Simulation summary

1. intermetallic YScPd$_2$Bi$_2$ (space group Pm, monoclinic): r²SCAN 4d-projected electron count per Y site in the occupied bands 2.0, centroid of the occupied Y 4d PDOS (E$_{VBM}$ = 0) -2.90 eV, 3d-projected electron count per Sc site in the occupied bands 1.7, centroid of the occupied Sc 3d PDOS (E$_{VBM}$ = 0) -2.43 eV, 4d-projected electron count per Pd site in the occupied bands 9.3, centroid of the occupied Pd 4d PDOS (E$_{VBM}$ = 0) -3.91 eV
2. Ca2Pt3Al (space group R-3m): r²SCAN unsigned quadrupole coupling constant (QCC) of Al 8.28 MHz, position of the highest-frequency peak in the aluminum NQR spectrum 2.48 MHz
3. strontium germanide Sr$_5$Ge$_4$ (space group Pnma, orthorhombic): r²SCAN average net Bader charge per Sr atom 1.31 e, average net Bader charge per Ge atom -1.64 e
4. CaMn$_2$O$_4$ marokite: revPBE+D3 mean atomic volume 10.9 A^3/atom; vs lab value: volume 10.89 Å³/atom (293 K, diffraction)